Compound & Symmetry & System & lab value & Functional & Remark & Result \\
\hline
Nb2IrPd & P4/mmm & - & - & DFT-r2SCAN & - & energy above the ground-state hull 60 meV/atom; crystal binding energy relative to isolated atoms 6.47 eV per atom; total DOS at the Fermi energy 0.76 per eV per atom; γ_band 7.12 mJ/(mol K²); D_calc 12.64 g/cm3; spin-orbit-corrected formation energy per atom -0.447 eV per atom \\
SnZn8Au6 & R-3, #148 & - & - & DFT-r2SCAN & - & energy above the ground-state hull 28 meV/atom; crystal binding energy relative to isolated atoms 2.55 eV per atom; total DOS at the Fermi energy 0.24 per eV per atom; γ_band 8.5 mJ/(mol K²); D_calc 11.3 g/cm3; spin-orbit-corrected formation energy per atom -0.187 eV per atom \\
Sr2GeSi2 & C2/m, #12 & - & - & DFT-r2SCAN & - & energy above the ground-state hull 90 meV/atom; crystal binding energy relative to isolated atoms 3.81 eV per atom; total DOS at the Fermi energy 0.39 per eV per atom; γ_band 4.60 mJ/(mol K²); D_calc 3.90 g/cm3 \\
Sc2AgC & R-3m & - & - & DFT-r2SCAN & - & energy above the ground-state hull 54 meV/atom; crystal binding energy relative to isolated atoms 5.08 eV per atom; total DOS at the Fermi energy 0.42 per eV per atom; γ_band 3.96 mJ/(mol K²); D_calc 5.06 g/cm3 \\
Ga2SrBa8 & C2/m, #12 & - & - & DFT-r2SCAN & - & energy above the ground-state hull 41 meV/atom; crystal binding energy relative to isolated atoms 2.32 eV per atom; total DOS at the Fermi energy 0.71 per eV per atom; γ_band 18.5 mJ/(mol K²); D_calc 3.90 g/cm3 \\
MoMgO4 & Cmcm, #63 & - & MoMgO4 (C2/m): standard entropy = 118.9 J/(mol K) (298 K) & DFT-r2SCAN & - & vibrational entropy S_vib at T = 50 K 6.0 J/(mol K); vibrational entropy S_vib at T = 100 K 25.2 J/(mol K); vibrational entropy S_vib at T = 200 K 70.8 J/(mol K); vibrational entropy S_vib at T = 298 K 109.8 J/(mol K); vibrational entropy S_vib at T = 600 K 196.2 J/(mol K); vibrational entropy S_vib at T = 1000 K 268.2 J/(mol K) \\
Ge13Sb13Te32 & P1, #1 & - & - & r²SCAN+rVV10 & - & energy above the ground-state hull 66 meV/atom; crystal binding energy relative to isolated atoms 2.96 eV per atom; total DOS at the Fermi energy 0.16 per eV per atom; γ_band 21.5 mJ/(mol K²); D_calc 6.09 g/cm3; spin-orbit-corrected formation energy per atom -0.032 eV per atom \\
TaNb2Tc3 & P4/mmm & - & - & DFT-r2SCAN & - & energy above the ground-state hull 1 meV/atom; crystal binding energy relative to isolated atoms 7.07 eV per atom; total DOS at the Fermi energy 0.26 per eV per atom; γ_band 3.66 mJ/(mol K²); D_calc 11.43 g/cm3; spin-orbit-corrected formation energy per atom -0.476 eV per atom \\
NdPuSbI2 & P3m1 & - & - & r²SCAN+rVV10 & 4f levels left out & energy above the ground-state hull 3 meV/atom; total DOS at the Fermi energy 0.50 per eV per atom; γ_band 5.90 mJ/(mol K²); D_calc 6.87 g/cm3; net non-4f magnetic moment 5.68 μB per formula unit \\
GaVTiN & P-3m1, #164 & - & - & DFT-r2SCAN & - & energy above the ground-state hull 37 meV/atom; crystal binding energy relative to isolated atoms 5.34 eV per atom; total DOS at the Fermi energy 0.45 per eV per atom; γ_band 4.24 mJ/(mol K²); D_calc 6.21 g/cm3 \\
Ag3Ca3P & Cmcm, #63 & - & - & DFT-r2SCAN & - & energy above the ground-state hull 42 meV/atom; crystal binding energy relative to isolated atoms 3.22 eV per atom; total DOS at the Fermi energy 0.31 per eV per atom; γ_band 5.04 mJ/(mol K²); D_calc 4.60 g/cm3 \\
La2Cu7Zn2Al & P2/m & - & - & DFT-r2SCAN & - & energy above the ground-state hull 2 meV/atom; crystal binding energy relative to isolated atoms 3.74 eV per atom; total DOS at the Fermi energy 0.49 per eV per atom; γ_band 13.7 mJ/(mol K²); D_calc 7.47 g/cm3 \\
cubic double perovskite WZnBa2O6 & - & - & - & r²SCAN, harmonic & - & upper-to-lower edge frequency ratio of the lowest phonon band gap (r2SCAN, 1 if no gap) 1.03; zero-point energy (r2SCAN) 55.6 meV/atom; vibrational entropy S_vib at 298 K (r2SCAN) 243 J/(mol K) \\
Cs2Sb3Te6 & C2/m & - & - & r²SCAN+rVV10, harmonic & - & upper-to-lower edge frequency ratio of the lowest phonon band gap (r2SCAN, 1 if no gap) 1; zero-point energy (r2SCAN) 15.0 meV/atom; vibrational entropy S_vib at 298 K (r2SCAN) 566 J/(mol K) \\
SnPdHo & P-62m, #189 & - & - & DFT-r2SCAN & 4f levels left out & energy above the ground-state hull 0.0 meV/atom; total DOS at the Fermi energy 0.32 per eV per atom; γ_band 2.28 mJ/(mol K²); D_calc 10.11 g/cm3; spin-orbit-corrected formation energy per atom -0.988 eV per atom \\
Nb2CSe & P63/mmc, #194 & - & - & DFT-r2SCAN & - & energy above the ground-state hull 62 meV/atom; crystal binding energy relative to isolated atoms 6.53 eV per atom; total DOS at the Fermi energy 0.44 per eV per atom; γ_band 4.16 mJ/(mol K²); D_calc 7.69 g/cm3 \\
a-As48Se26Si8Te18 & - & - & - & r²SCAN+rVV10 & a learned potential made the glass & vibrational entropy S_vib at 300 K 4.87 k_B per atom; zero-point vibrational energy 28.3 meV/atom \\
Gd3RuO7 & Cmc21 & - & Gd3RuO7 (Cmcm): volume = 13.11 Å³/atom (diffraction) & DFT-r2SCAN & - & average atomic volume at 300 K 13.26 Å3/atom; density at 300 K 7.80 g/cm3; static-lattice bulk modulus 123 GPa; bulk modulus (0 K) 121 GPa; bulk modulus (300 K) 118 GPa; Cp at 300 K 221 J/(mol K) \\
SnFe2Mn4Si & P-4m2, #115 & - & - & DFT-r2SCAN & - & energy above the ground-state hull 84 meV/atom; crystal binding energy relative to isolated atoms 3.85 eV per atom; total DOS at the Fermi energy 0.48 per eV per atom; γ_band 9.12 mJ/(mol K²); D_calc 7.16 g/cm3; spin-orbit-corrected formation energy per atom -0.076 eV per atom \\
AlWNbTa & P4mm, #99 & 1/1 SL & - & PBEsol+DMFT & - & Sommerfeld coefficient γ 5.680 mJ/(mol K²) \\
NiVZrHf & P4mm, #99 & - & - & PBEsol+DMFT & - & Sommerfeld coefficient γ 35.748 mJ/(mol K²) \\
PdAgAuBi & F-43m & - & - & DFT-r2SCAN & - & energy above the ground-state hull 122 meV/atom; crystal binding energy relative to isolated atoms 3.24 eV per atom; total DOS at the Fermi energy 0.20 per eV per atom; γ_band 1.92 mJ/(mol K²); D_calc 13.29 g/cm3; spin-orbit-corrected formation energy per atom -0.006 eV per atom \\
Pd4Ca2Sb3 & Cmce, #64 & - & - & DFT-r2SCAN & - & energy above the ground-state hull 67 meV/atom; crystal binding energy relative to isolated atoms 3.90 eV per atom; total DOS at the Fermi energy 0.32 per eV per atom; γ_band 6.84 mJ/(mol K²); D_calc 7.67 g/cm3; spin-orbit-corrected formation energy per atom -0.761 eV per atom \\
NiGe2 & C2/m, #12 & uniaxially strained by +3% along [100], zero transverse strain & - & PBEsol+DMFT & - & Sommerfeld coefficient γ 2.673 mJ/(mol K²) \\
Pd3Si & Pnma & - & - & DFT-r2SCAN & - & constant-volume heat capacity at 50 K 29.6 J/(mol K); constant-volume heat capacity at 100 K 61.2 J/(mol K); constant-volume heat capacity at 200 K 85.2 J/(mol K); constant-volume heat capacity at 298 K 92.4 J/(mol K); constant-volume heat capacity at 600 K 98.0 J/(mol K); constant-volume heat capacity at 1000 K 99.2 J/(mol K) \\
PtCoTi4 & P4/mmm, #123 & - & - & PBEsol+DMFT & - & Sommerfeld coefficient γ 17.370 mJ/(mol K²) \\
PrNi2 & Fd-3m & - & heat capacity = 77.62 J/(mol K) (298.15 K) & DFT-r2SCAN & - & constant-volume heat capacity at 50 K 26.1 J/(mol K); constant-volume heat capacity at 100 K 54.0 J/(mol K); constant-volume heat capacity at 200 K 68.4 J/(mol K); constant-volume heat capacity at 298 K 72.0 J/(mol K); constant-volume heat capacity at 600 K 74.1 J/(mol K); constant-volume heat capacity at 1000 K 74.7 J/(mol K) \\
Pd3Sn:Au (5 Au_Pd per 15 Pd sites) & - & - & - & DFT-r2SCAN & it fails the test of stability & volume change relative to the constituent elements -10.21 %; Δ_fH -0.3794 eV/atom; formation energy relative to competing phases 0.0542 eV/atom \\
FeHfH & Pmma, #51 & - & - & PBEsol+DMFT & - & Sommerfeld coefficient γ 11.436 mJ/(mol K²) \\
cubic ZrC & - & - & linear thermal expansion coefficient = 6.7 10⁻⁶/K (B1 (NaCl), MC_x), heat capacity = 37.9 J/(mol K) (298 K), standard entropy = 33.32 J/(mol K) (298 K) & DFT-PBEsol & - & coefficient of linear expansion at 300 K averaged over the three principal axes 5.399 ×10⁻⁶ K⁻¹; heat-capacity-weighted average of the mode Grüneisen parameters at 300 K 1.562; C_p(300 K) 37.94 J/(mol K); third-law entropy at 298.15 K 33.06 J/(mol K) \\
LaCoBN & P4/nmm & - & - & DFT-r2SCAN & - & lowest ω_opt(Γ) (< 0 if imaginary) 112.7 cm-1; coefficient of linear expansion at 300 K averaged over the three principal axes 7.749 ×10⁻⁶ K⁻¹; heat-capacity-weighted average of the mode Grüneisen parameters at 300 K 1.554; C_p(300 K) 80.16 J/(mol K); third-law entropy at 298.15 K 85.48 J/(mol K) \\
NbTiB3 & Cmcm, #63 & - & - & r²SCAN+DMFT at 600 K with a fixed double counting & - & magnetic-ion share of the DMFT DOS at the gap edge where that share is smaller (0 if gapless or if a wide band sets the gap) 0.00 %; electronic heat capacity coefficient by DMFT 1.70 mJ/(mol K²) \\